Calculated properties

formula & space group & method & remark & B/G ratio & longitudinal speed of sound [km/s] & transverse acoustic velocity [km/s] & average sound velocity [km/s] & Debye temperature θ_D [K] & κ_ph,min [W/(m K)] & measured \\
\hline
Ti6CoBi2 intermetallic & P-62m & r2SCAN & metallic, and in good metals electrons carry most of the heat & 1.94 & 4.83 & 2.67 & 2.97 & 336 & 0.81 & - \\
Sr2Co2As2N & C2/m & r2SCAN & metallic, and in good metals electrons carry most of the heat & 1.67 & 4.47 & 2.58 & 2.87 & 320 & 0.76 & - \\
Bi2Se3 (bismuth selenide) & P-3m1 & r2SCAN+rVV10 & - & 2.05 & 2.73 & 1.48 & 1.66 & 159 & 0.33 & Bi2Se3 (R-3m): Debye temperature 182 K (calorimetric, low-temperature specific heat) \\
Mg2(SeO3)F2 & Pnma & r2SCAN & - & 1.46 & 6.29 & 3.76 & 4.16 & 545 & 1.5 & - \\
K2SnAs2S6 & P-3 & r2SCAN+rVV10 & - & 1.86 & 4.31 & 2.41 & 2.68 & 273 & 0.59 & - \\
C10H10N4O2 & C2/c & r2SCAN+rVV10 & - & 1.68 & 3.87 & 2.23 & 2.47 & 357 & 1.1 & - \\
CuInSiSe4 & I-4 & r2SCAN+rVV10 & - & 2.02 & 3.73 & 2.04 & 2.27 & 233 & 0.51 & - \\
AgZnPdF6 (silver zinc palladium fluoride) & C2/c & r2SCAN & - & 3.41 & 3.73 & 1.71 & 1.93 & 238 & 0.68 & - \\
Ca2Sn3Bi3 & P-62m & r2SCAN+rVV10 & metallic, and in good metals electrons carry most of the heat & 1.82 & 3.08 & 1.73 & 1.93 & 185 & 0.38 & - \\
In2GeSe & I-42d & r2SCAN+rVV10 & - & 2.35 & 3.82 & 1.99 & 2.23 & 216 & 0.46 & - \\
Sr5Sb3F & I4/mcm & r2SCAN+rVV10 & - & 1.48 & 3.87 & 2.31 & 2.55 & 238 & 0.46 & - \\
CaZnPb intermetallic & P6_3mc & r2SCAN & metallic, and in good metals electrons carry most of the heat & 1.33 & 3.65 & 2.24 & 2.47 & 252 & 0.53 & - \\
CsUVO6 (cesium uranium vanadium oxide) & P2_1/c & r2SCAN & - & 1.87 & 3.55 & 1.98 & 2.21 & 252 & 0.62 & - \\
Ba9Zn4N (barium zinc nitride) & I4/m & r2SCAN & metallic, and in good metals electrons carry most of the heat & 2.28 & 2.42 & 1.27 & 1.42 & 125 & 0.24 & - \\
Li4NbO4 (lithium niobium oxide) & I4/m & r2SCAN & metallic, and in good metals electrons carry most of the heat & 1.93 & 6.50 & 3.60 & 4.01 & 544 & 1.6 & - \\
Hf3In5 intermetallic & Cmmm & r2SCAN & metallic, and in good metals electrons carry most of the heat & 1.93 & 3.89 & 2.15 & 2.40 & 256 & 0.59 & - \\
Ba3Mo2O6N2 & R-3m & r2SCAN & - & 2.40 & 4.64 & 2.40 & 2.69 & 311 & 0.79 & - \\
Ba4Lu6O13 (barium lutetium oxide) & Iba2 & r2SCAN & - & 1.90 & 4.81 & 2.68 & 2.98 & 348 & 0.87 & - \\
Na2PdO3 (sodium palladium oxide) & C2/m & r2SCAN & - & 1.69 & 6.16 & 3.54 & 3.93 & 526 & 1.5 & - \\
Mg3In5 intermetallic & I4/mmm & r2SCAN & metallic, and in good metals electrons carry most of the heat & 2.91 & 3.42 & 1.66 & 1.87 & 194 & 0.46 & - \\
Mg5WIr6 intermetallic & Immm & r2SCAN & metallic, and in good metals electrons carry most of the heat & 1.88 & 4.74 & 2.64 & 2.94 & 357 & 0.93 & - \\
MgFeTi(PO4)3 & R3c & r2SCAN+U & - & 2.13 & 8.40 & 4.52 & 5.04 & 655 & 1.8 & - \\
MnCoB (manganese cobalt boride) & Pnma & r2SCAN & metallic, and in good metals electrons carry most of the heat & 1.55 & 7.19 & 4.23 & 4.69 & 658 & 1.9 & - \\
Co3Cr(PO4)4 & Pm & r2SCAN+U & - & 1.20 & 6.27 & 3.94 & 4.34 & 580 & 1.6 & - \\